{"compound": "Nb3Zr2W3", "space_group": "Immm, orthorhombic", "system": "+3.6% shear strain between [100] and [001]", "method": "DFT (PBEsol)", "near-Fermi-level density of states (DOS, window half-width ≈ 0.2 eV) [states/eV per atom]": 1.062, "total energy per atom referenced to zero strain [meV per atom]": 3.582, "shear stress σs [GPa]": 1.870}
{"compound": "Ag2AuPS4", "space_group": "Fmm2, orthorhombic", "method": "r2SCAN meta-GGA", "a-axis hole mass mh,a [mₑ]": 0.53, "mh* (∥ b) [mₑ]": 1.2, "effective hole mass along the crystallographic c axis [mₑ]": 3.1}
{"compound": "HfVGe (001)", "space_group": "P4/nmm, tetragonal", "system": "21.6 Å film", "method": "DFT (PBEsol)", "near-Fermi-level density of states (DOS, window half-width ≈ 0.2 eV) [states/eV per atom]": 0.765}
{"compound": "In4Te3", "space_group": "Pnnm, orthorhombic", "method": "optB88-vdW", "atomic volume [Å^3/atom]": 33.4, "measured": "volume = 31.62 Å³/atom (diffraction)"}
{"compound": "CoZr6Cl15", "space_group": "Im-3m, cubic", "method": "r2SCAN meta-GGA", "highest LO frequency of the IR-active modes [1/cm]": 345}
{"compound": "LaPt4In6", "space_group": "I-42m, tetragonal", "method": "r2SCAN meta-GGA", "number of 5s electrons per indium atom in filled states": 1.2, "occupied In 5s band centre relative to EF [eV]": -5.81, "number of 5p electrons per indium atom in filled states": 2.0, "occupied In 5p band centre relative to EF [eV]": -3.27}
{"compound": "LaFeN3", "space_group": "C2/m, monoclinic", "method": "r2SCAN meta-GGA", "distance to the convex hull [meV per atom]": 203, "E_coh [eV/atom]": 5.21, "density [g/cc]": 4.93}
{"compound": "Na3Y2USe6", "space_group": "C2/m, monoclinic", "method": "r²SCAN+rVV10", "a-axis hole mass mh,a [mₑ]": 11, "mh* (∥ b) [mₑ]": 12}
{"compound": "CuAsOSe", "space_group": "P21, monoclinic", "method": "r2SCAN meta-GGA", "elastic constant C46 [GPa]": 5.2}
{"compound": "V2TiZr2N5", "space_group": "R3m, rhombohedral", "system": "-1.5% uniaxial strain along [0001]", "method": "SG4", "atomic volume [Å^3/atom]": 9.9}
{"compound": "Ag5Au5Al2", "space_group": "C2/m, monoclinic", "method": "r2SCAN meta-GGA", "electronic density of states at the Fermi level N(EF) [per eV per atom]": 0.27}
{"compound": "Sr18PdTi6Ge2O36", "space_group": "Fmmm, orthorhombic", "method": "r2SCAN meta-GGA", "magnetic moment per atom [Bohr magnetons per atom]": 0.00}
{"compound": "Ca2PtGe3", "space_group": "Fmmm", "method": "r2SCAN meta-GGA", "ωp [eV]": 3.22, "root-mean-square Fermi velocity [×10⁵ m/s]": 5.11, "resistivity–mean free path product (ρλ) [×10⁻¹⁶ Ω m²]": 25.9, "ħω_p,min [eV]": 2.42, "plasma frequency along the direction where it is highest [eV]": 3.72, "resistivity–mean free path product along the best axis [×10⁻¹⁶ Ω m²]": 19.5}
{"compound": "C16H32CoN2O16P4", "space_group": "P-1, triclinic", "method": "r²SCAN+rVV10", "E_VBM − E_VBM(opposite spin) [eV]": 1.04, "spin splitting between the conduction band edges [eV]": 1.40}
{"compound": "La2Ni3PdAs4", "space_group": "P-4m2, tetragonal", "method": "r2SCAN meta-GGA", "modulus of rigidity (G) [GPa]": 53.2, "Young's modulus [GPa]": 139, "Poisson ratio": 0.31, "density [g/cc]": 8.08, "modulus of hydrostatic compression [GPa]": 122, "universal elastic anisotropy index": 0.11}
{"compound": "Ca2GaSbO6 (010)", "space_group": "P21/c, monoclinic", "method": "r2SCAN meta-GGA", "specific surface energy [J/m2]": 1.50}
{"compound": "Rh(100) on top of MgS(100)", "method": "r²SCAN+rVV10", "remark": "this method failed a lab check: work of separation", "W_sep [J/m2]": 1.64}
{"compound": "Gd3AlCrS7", "space_group": "P1, triclinic", "method": "r2SCAN meta-GGA", "Al–S nearest-neighbor distance [angstrom]": 2.23, "Cr–S nearest-neighbor distance [angstrom]": 2.43, "Gd–S nearest-neighbor distance [angstrom]": 2.77}
{"compound": "Lu2V2O7", "space_group": "P1, triclinic", "method": "r²SCAN+U", "number of 2p electrons per oxygen atom in filled states": 4.9, "occupied O 2p band center relative to the valence band maximum [eV]": -4.69}
{"compound": "Sr5CaAl2O8F2", "space_group": "Fmm2, orthorhombic", "method": "r2SCAN meta-GGA", "elastic constant C44 [GPa]": 69.8, "elastic constant C55 [GPa]": 51.2, "elastic constant C66 [GPa]": 75.6}
{"compound": "YNbO2(SeO3)2", "space_group": "Cmce", "method": "r2SCAN meta-GGA", "number of 4d electrons per yttrium atom in filled states": 1.1, "occupied Y 4d band center relative to the valence band maximum [eV]": -4.15, "number of 4d electrons per niobium atom in filled states": 2.5, "occupied Nb 4d band center relative to the valence band maximum [eV]": -3.79, "number of 4p electrons per selenium atom in filled states": 2.0, "occupied Se 4p band center relative to the valence band maximum [eV]": -5.61}
{"compound": "Hf2FePtSb2", "space_group": "I-42d, tetragonal", "method": "r2SCAN meta-GGA", "clamped-ion dielectric permittivity ε(∞)": 17.1, "vibrational part of the static dielectric constant": 8.78, "index of refraction (n)": 4.13, "Δn": 0.048, "optical reflectivity at photon energies below Eg": 0.372, "electronic part of the polarisability (αel) [Å³ per formula unit]": 24.0}
{"compound": "TiSeTe", "space_group": "P63mc", "method": "rVV10", "atomic volume [Å^3/atom]": 25.9}
{"compound": "Rb3(CO3)F", "space_group": "R-3c, rhombohedral", "method": "r²SCAN shifted to the HSE06 gap", "photon energy at which the direct absorption coefficient reaches 1 μm⁻¹ [eV]": 6.93, "theoretical absorption onset energy minus bandgap [eV]": 1.54, "photon energy at which the direct absorption coefficient reaches 10 μm⁻¹ [eV]": 8.23, "direct absorption coefficient at 589 nm [per μm]": 0.00, "photovoltaic efficiency limit of a 0.5 μm film from direct optical transitions [%]": 0.0}